When As diffusing interstitially in bixbyite Y2O3 (charge state +3) is calculated with DFT-HSE06 (remark: this method missed its lab check), the 3D migration barrier is 2.08 eV.
When AlBiBaO4 (space group P2_1/m, #11) (temperature: 300 K) is calculated with DFT-r2SCAN, the Λ_median of heat-carrying phonons is 7.6 nm, the median speed of heat-carrying phonons is 1.7 km s⁻¹ and the median relaxation time of heat-carrying phonons is 4.7 ps.
When glassy Al2O3-SiO2-P2O5-B2O3 (molar ratio 52.6:27.6:10.3:9.5) is calculated with r2SCAN with HSE06's shift (remark: a learned potential made the glass), the calculated Eg (Tauc) is 6.595 eV and the refractive index n at λ = 633 nm is 1.592.
When Sn4Ga2Mn6Y (space group P6/mmm, #191) is calculated with DFT-r2SCAN, the electric field gradient Vzz at Y is -1.13 ×10²¹ V/m², the EFG asymmetry parameter η at the Y site is 0.00, the electric field gradient Vzz at Mn is -2.72 ×10²¹ V/m², the EFG asymmetry parameter η at the Mn site is 0.15, the magnitude of CQ(Mn) is 21.7 MHz and the highest pure quadrupole resonance frequency of manganese is 6.47 MHz.
We ran DFT-r2SCAN on BaNiZnGa2 (space group P4/mmm) and found that its Ba 5p orbital occupancy per atom is 5.9, its centroid of the occupied Ba 5p PDOS (EF = 0) is -13.68 eV, its Ni 3d orbital occupancy per atom is 8.9, its centroid of the occupied Ni 3d PDOS (EF = 0) is -2.67 eV, its Zn 3d orbital occupancy per atom is 10 and its centroid of the occupied Zn 3d PDOS (EF = 0) is -7.51 eV.
When KFeBr3 (space group Pnma) (at 300 K) is calculated with r2SCAN+U+rVV10, the lattice thermal conductivity is 0.95 W/m·K, the monoisotopic lattice thermal conductivity is 0.95 W/m·K, the phonon thermal conductivity for a grain size of 100 nm is 0.83 W/m·K, the lattice thermal diffusivity (D_lat) is 0.64 mm²/s, the constant-volume heat capacity is 1.48 MJ/(m³ K) and the heat-capacity-weighted mean anharmonic linewidth relative to frequency (%) is 4.0.
We ran DFT-r2SCAN on Pt2Pd4Mg2P (space group I4/mmm, #139) and found that its DOS at the Fermi level is 0.40 per eV per atom.
We ran DFT-r2SCAN on the chalcopyrite GaAgS2 (101) surface (space group I-42d, #122) (terminated by S over Ga, from the bulk band edges) and found that its surface EA is 4.56 eV.
Experimentally, BaFeO2.5 (monoclinic vacancy-ordered perovskite, P21/c) has an ordered moment of 3.8 μB (for Fe, 300 K, neutron powder diffraction). When Fe2Ba2O5 (space group P4/mmm, #123) is calculated with r2SCAN+U, the maximum spin moment within an atomic sphere is 3.72 μB.
We ran DFT-r2SCAN on Sn2PuKF8 (space group P-1, #2) and found that its magnetization is 0.27 T.
We ran DFT-r2SCAN on TiSb3P (space group Pm, #6) (uniaxially strained by +1% along [010]) and found that its density of states within about 0.2 eV of the Fermi energy is 0.596 states/eV per atom, its total energy per atom referenced to zero strain is 0.812 meV atom⁻¹ and its axial stress under uniaxial loading (tensile positive) is 0.812 GPa.
When PdVNb (space group P-1, #2) is calculated with DFT-r2SCAN, the elastic tensor component C44 is 65.0 GPa, the elastic tensor component C55 is 48.9 GPa, the elastic tensor component C66 is 38.7 GPa, the elastic tensor component C14 is -2.4 GPa, the elastic tensor component C15 is 6.1 GPa and the elastic tensor component C16 is -0.3 GPa.
When B6Sb (space group R-3m) is calculated with DFT-r2SCAN, the atomic volume is 10.3 Å3/atom.
We ran DFT-r2SCAN on Cu4Ni2Sr (space group I4/mmm, #139) (remark: metallic, and in good metals electrons carry most of the heat) and found that its Pugh's ductility index (B/G) is 2.66, its longitudinal sound velocity is 4.68 km s⁻¹, its speed of sound (transverse waves) is 2.34 km s⁻¹, its mean sound speed is 2.63 km s⁻¹, its θ_Debye is 324 K and its κL,min is 0.90 W/m·K.
We ran DFT-HSE06 on a N interstitial in monoclinic HfO2 (space group P2_1/c, #14) (remark: N_i(-3) can rearrange into a lower defect; the host may rearrange around N_i(-3); N_i can rearrange into a lower defect) and found that its transition level ε(-/3-) measured from the VBM is 3.76 eV and its transition level ε(-/3-) measured down from the CBM is 1.93 eV.
We ran DFT-r2SCAN on CuCa2O4 (space group I4/mmm, #139) and found that its lowest zone-center optical phonon frequency (negative if imaginary) is 145.7 cm-1.